Compound & Symmetry & Case & Functional & Remark & Result & measured \\
\hline
LuRbS$_2$ & R$\bar{3}$m & - & PBEsol & - & G$_{Hill}$ 30.95 GPa; modulus of elasticity (Hill average) 76.61 GPa; C$_{11}$ 94.51 GPa; C$_{12}$ 24.50 GPa; C$_{13}$ 27.19 GPa & - \\
InN & Cmc2$_1$ & - & PET-OMAD-S (machine-learned potential) & - & average volume per atom 16 A^3/atom & InN (P63mc): volume = 15.39 Å³/atom (diffraction) \\
Zn$_2$STe & R3m & ε$_{biax}$ = +1.5% in the (0001) plane & PBEsol & - & transverse elastic wave velocity in the polycrystal 2.314 km/s; Debye temperature from elastic wave velocities 266.8 K & - \\
Ca2Ir3Si & R-3m & (0001) surface, another cut & r2SCAN & - & γ$_{surf}$ 1.3 J/m² & - \\
3R-GaCuO$_2$ & - & +3.6% [0001] uniaxial strain, lateral dimensions fixed & PBEsol & - & mean distance to the closest neighbouring atom 1.932 Å; d$_{min}$(O–first shell) 1.905 Å; maximum first-shell bond length around oxygen 2.015 Å & - \\
ThMgN$_2$ & P3m1 & - & HSE06+D3 & - & magnetic moment per atom 0.0 μ_B/atom & - \\
In$_2$BAs$_2$Sb & I$\bar{4}$m2 & - & MACE-MPA-0 (machine-learned potential) & doubtful: it relaxed to a cell whose proportions differ from the given one's by over 8% & formation energy 0.2 eV per atom & - \\
TlRb$_2$Te$_6$ & I4/mmm & - & a learned potential, on a structure that the potential relaxed and DFT didn't & - & mean atomic volume of the structure optimised with a machine-learned potential and not with DFT 37.64 A^3/atom; MLFF formation energy E$_{form}$ of the MLFF-optimised structure without DFT re-optimisation -0.459 eV per atom; machine-learned force field energy above the hull of competing phases (MLFF-optimised geometry, not optimised by DFT) 63 meV/atom & - \\
Bi$_2$SrLiBr & P4/nmm & wavelength: 633, thickness: 10 & PBEsol & - & minimum plasma energy over polarizations 0.52 eV; reflectivity R(λ = 633 nm) 65 %; −Re(ε)/Im(ε) at a wavelength of 633 nm 1.25; L* colour parameter 82; red–green coordinate a* -2; CIE b* 16 & - \\
Li2CaSi & P4/mmm & (110) surface, 7.5 Å film & PBEsol+D3(BJ) & doubtful & N(E) within ~0.2 eV of E$_F$ 0.633 states/eV per atom & - \\
zinc-blende AlAs & F-43m & +1.5% biaxial strain in the (110) plane & PBE & - & strain energy per atom 4.588 meV/atom; half-trace of the in-plane stress tensor (compression negative) 2.085 GPa & - \\
Rh$_3$Fe$_2$O$_8$ & C2/m & - & r2SCAN+U & - & highest magnetic moment on any atom 3.65 μ_B; magnetisation μ$_{0M}$ 0.00 T; ferromagnetic stabilization energy relative to the lowest competing magnetic order -108 meV per magnetic atom & - \\
BiZn$_4$K$_4$P$_3$ & Pmm2 & - & r2SCAN & - & calculated direct band gap 0.13 eV & - \\
PbP$_2$O$_6$ & P$\bar{1}$ & - & HSE06 & - & calculated direct band gap 5.80 eV & - \\
MoTe2 & P31m & - & r2SCAN+rVV10 & - & formation energy -0.2 eV per atom & MoTe2 (P21/m): formation enthalpy = -84 kJ/mol (powder, 298.15 K, quoted from O'Hare and Hope) \\
CaRu2Be2 & I4/mmm & - & r2SCAN & - & crystallographic density D$_x$ 5.71 g cm⁻³; cohesive energy of the solid 4.42 eV per atom; DOS(E$_F$) 0.74 per eV per atom & - \\
MgGeN$_2$ & P3m1 & ε$_{biax}$ = -3% in the (0001) plane & PBEsol & - & strain along the (0001) plane normal 1.416 % & - \\
Li$_3$As & P6$_3$/mmc & uniaxial [0001] strain of +3% & PBEsol+D3(BJ) & - & strain energy per atom 3.747 meV/atom; applied uniaxial stress (σ > 0 for tension) 2.980 GPa & - \\
GeTiO4 & P312 & - & r2SCAN & - & average volume per atom 21 A^3/atom & - \\
BaAu2S2 & I4/mmm & - & r2SCAN & - & average volume per atom 22 A^3/atom & BaAu2S2 (I41/amd): volume = 26.10 Å³/atom (293 K, diffraction) \\
Rb$_4$N$_8$I$_2$ & Pmm2 & - & r2SCAN+rVV10 & - & average volume per atom 25 A^3/atom & - \\
Cu$_2$BaSe$_2$ & I4/mmm & - & r2SCAN & - & unit-cell parameter a 4.041 Å; unit cell dimension c 13.18 Å; crystallographic density D$_x$ 6.517 g cm⁻³; mean distance to the closest neighbouring atom 2.680 Å; d$_{min}$(Se–first shell) 2.504 Å; maximum first-shell bond length around selenium 2.504 Å & a = 4.04, c = 13.185 Å (diffraction) \\
CsTl4I5 & Cmcm & - & r2SCAN+rVV10 & - & crystallographic density D$_x$ 6.47 g cm⁻³; ΔE vs. competing phases 25 meV/atom; cohesive energy of the solid 2.66 eV per atom & - \\
Th$_2$SbTe & R$\bar{3}$m & - & r2SCAN & - & average volume per atom 32 A^3/atom & - \\